| Compound | Symmetry | Case | experimental value | Functional | Remark | Computed band gap Eg [eV] |
|---|---|---|---|---|---|---|
| MgSc2Sn2 | P4/mbm | - | - | HSE06 | - | 0.0 |
| AgAuS4Ta2 | P-3m1 | - | - | HSE06 | - | 0.0 |
| O6Re2Sc | P21/c | - | - | HSE06 | - | 0.0 |
| N3OSr8 | P63mc | - | - | HSE06 | - | 0.0 |
| Ca2LaAgAsBr5 | P-3m1 | - | - | HSE06 | - | 2.1 |
| ScHfRuFe | F-43m | - | - | AM05+SOC | - | 0.0 |
| AlCo8Nb2Ta | R3m | - | - | PBEsol | - | 0.0 |
| Ca2GaNiPt | Imm2 | under 3 GPa | - | HSE06 | - | 0.0 |
| In2OTi6 | Fm-3m | - | - | MS-B86bl | doubtful: the gap is so narrow that the bands may be crossed or inverted | 0.1 |
| barium indate | C2/c | - | Ba2In2O5 (Ima2): optical gap 2.94 eV (at an unstated temperature, by diffuse reflectance spectroscopy, on a polycrystal) | HSE06 | - | 2.1 |
| HfVF6 | C2/m | - | - | HSE06 | - | 4.0 |
| NaCa2CrCl8 | P2/m | - | - | HSE06 | - | 3.8 |
| Co6NiPt | C2/m | [100] axis strained uniaxially by +1.2% | - | HSE06 | - | 0.0 |
| Cs2PdF4 | P4/mmm | - | - | HSE06 | - | 4.1 |
| HfZrSb | I4/mmm | - | - | r2SCAN | - | 0.0 |
| BiO6SnSr2 | P21/c | - | - | HSE06 | - | 0.0 |